Crystal & Space group & Case & Theory & Remark & Result & expt. \\
\hline
Ti2NbO6 & P-31m & - & r2SCAN+U & - & electron effective mass m* 1.30 m0 & - \\
W₃Ge & No. 223 & - & r2SCAN & - & atomic volume 15 Å^3/atom & - \\
GdRu₂ & No. 194 & - & optB86b-vdW & - & enthalpy of formation -0.3 eV atom⁻¹ & formation enthalpy = -65.1 kJ/mol (powder, direct synthesis calorimetry) \\
BiMgGaS₄ & No. 74 & - & r2SCAN & - & hole effective mass along the c axis 0.31 m0; hole effective mass along [100] 0.89 m0; b-axis hole effective mass 1.6 m0 & - \\
KCu₂VS₄ & No. 40 & - & r2SCAN & - & atomic volume 22 Å^3/atom & - \\
BaYCuSe₃ & No. 63 & - & HSE06+SOC & - & Seebeck coefficient at zero doping and 900 K with 1/τ(E) ∝ DOS(E) -559 uV/K & - \\
In₄P₂BiSb & No. 25 & -1.5% uniaxial strain along [100] & r2SCAN & - & computed electronic band gap 0.0 eV & - \\
tetragonal barium tetrafluorostannate & - & - & r2SCAN+rVV10 & - & B/G ratio 1.73; compressional wave velocity 3.41 km s⁻¹; shear sound velocity 1.95 km s⁻¹; average elastic wave velocity vm 2.17 km s⁻¹; Debye characteristic temperature 252 K; κ_min 0.62 W/mK & - \\
dicobalt silicide & No. 225 & -2% biaxial strain in the (001) plane & r2SCAN & without LO-TO splitting & highest phonon wavenumber at q = 0 (without LO–TO splitting) 449 cm-1 & - \\
body-centered tetragonal In(101) on cubic KZnF₃(100) & - & - & r2SCAN+rVV10 & this method failed a lab check: work of separation & interfacial work of separation 0.533 J m⁻² & - \\
BaSc₂Te₄ & No. 62 & Te interstitial (Teᵢ), in the growth that favours it most & r2SCAN+rVV10 with HSE06 band edges & further charges may be stable & defect formation energy of the 0 charge state for EF at the valence band edge 1.81 eV; defect formation energy of the -2 charge state for EF at the valence band edge 3.82 eV & - \\
SrAuAl & Pnma & - & MACE-MPA-0 (machine-learned potential) & - & K0 47 GPa & - \\
Ac₂Au₄ZnSi₃ & No. 115 & - & r2SCAN & - & dip position in the reflection spectrum 650 nm; reflectance R(λ_dip) 46 % & - \\
D023 zirconium trialuminide & No. 139 & - & r2SCAN & - & perceptual lightness L* 81; CIELAB red-green coordinate a* -1; b* 4; colour coordinate C* (CIELAB) 4 & - \\
Li6Ho(BO3)3 & P21/c & Si on B's site, site 4e at 0.06 0.62 0.69 & r2SCAN with HSE06 band edges & - & ZPL (h⁺ capture at q = -1) 4.39 eV; Franck–Condon relaxation energy on hole trapping by the -1 charge state 1.74 eV; ⟨ħω⟩ (h⁺ capture, initial q = -1) 73 meV; lower bound on the Huang–Rhys factor S for hole capture in charge state -1 23.7; classical barrier height Eb for nonradiative h⁺ capture at q = -1 1.01 eV; PL band maximum ħω_max for radiative capture of a VBM hole in charge state -1 2.65 eV & - \\
ZrNiAuAl & No. 187 & - & r2SCAN & - & mean ε2 over 800–2500 nm (interband only, no Drude term) 23 & - \\
RbLaSnS4 & P21/m & - & r2SCAN+rVV10 & - & unsigned quadrupole coupling constant (QCC) of La 51.9 MHz; highest ν_NQR(La) 10.0 MHz; EFG Vzz (Sn) -5.97 ×10²¹ V/m²; EFG asymmetry parameter η at the Sn site 0.47 & - \\
ilmenite cobalt titanate & - & - & HSE06 & - & ion-clamped dielectric constant 5.12 & electronic permittivity = 4.08 (ilmenite, single crystal, along c, 300 K, far-infrared reflectivity fit) \\
V3NiC & P21/m & - & r2SCAN & - & density of states at the Fermi level 0.77 per eV per atom & - \\
CdMg₂Zn₂Se₅ & No. 160 & - & r2SCAN & without LO-TO splitting & highest phonon wavenumber at q = 0 (without LO–TO splitting) 331 cm-1 & - \\
monoclinic CuAl(10-1) on rhombohedral RbLuS₂(0001), coincidence cell 2 & - & - & r2SCAN+rVV10 & - & shortest nearest-neighbour distance across the interface 3.65 Å; interfacial dipole 2.90 eV & - \\
RhTi6S12 & C2/m & - & r2SCAN & - & interband ε2 at 3 eV 7.3; interband ε2 at 5 eV 8.8 & - \\
LaPd2GaGe & P4/nmm & - & r2SCAN & - & interband ε2 at 3 eV 6.6; interband ε2 at 5 eV 7.4 & - \\
Mg₂InSn₂ & No. 127 & - & r2SCAN & - & ħω_p 5.89 eV; Fermi velocity vF (rms) 9.72 ×10⁵ m/s; electrical resistivity times electron MFP 14.8 ×10⁻¹⁶ Ω m²; ħω_p,min 4.46 eV; plasma frequency along the direction where it is highest 8.01 eV; ρλ along the most favorable axis 8.79 ×10⁻¹⁶ Ω m² & - \\
ScCu₄Au & No. 216 & - & r2SCAN & - & EFG Vzz (Sc) 0.00 ×10²¹ V/m²; EFG Vzz (Cu) -3.67 ×10²¹ V/m²; EFG asymmetry parameter η at the Cu site 0.00; unsigned quadrupole coupling constant (QCC) of Cu 19.5 MHz; highest ν_NQR(Cu) 9.76 MHz; EFG Vzz (Au) 0.00 ×10²¹ V/m² & - \\
NiSn₃F₉ & No. 9 & - & HSE06 & - & largest unsigned sphere-projected magnetic moment among nickel sites 1.75 μ_B; largest unsigned sphere-projected magnetic moment among tin sites 0.13 μ_B & - \\
CaScIn6 & P4/mmm & - & r2SCAN & - & elastic tensor component C11 81.1 GPa; elastic tensor component C12 37.3 GPa; elastic tensor component C13 35.5 GPa; elastic tensor component C33 85.6 GPa; elastic tensor component C44 27.8 GPa; elastic tensor component C66 26.2 GPa & - \\
ScLa & No. 164 & - & PBEsol & - & ab-plane ρ × λ 12.30 10⁻¹⁶ Ω m²; ρ0λ along c 13.10 10⁻¹⁶ Ω m² & - \\
Ni₅S₄ & No. 121 & - & r2SCAN+SOC & - & spin magnetization 0.11 T & - \\
Sr₄Ti₃TaO₁₂ & No. 229 & - & r2SCAN+U & - & unsigned quadrupole coupling constant (QCC) of Ti 6.54 MHz; highest ν_NQR(Ti) 1.40 MHz; EFG Vzz (Ta) 0.00 ×10²¹ V/m² & - \\
(100) SrSi₇N₁₀ surface & No. 7 & - & r2SCAN+rVV10 & may be polar & surface energy 2.5 J m⁻² & - \\
Ca₂MnSbO₆ & No. 11 & at 600 K & r2SCAN+U & - & phonon thermal conductivity (κph) 2.7 W/mK; lattice thermal conductivity κl in the absence of isotopic disorder 2.7 W/mK; phonon thermal conductivity κph in grains of size 100 nm 2.3 W/mK; phononic thermal diffusivity 0.81 mm²/s; constant-volume heat capacity 3.28 MJ/(m³ K); anharmonic linewidth/frequency (heat-capacity-weighted, %) 5.2 & - \\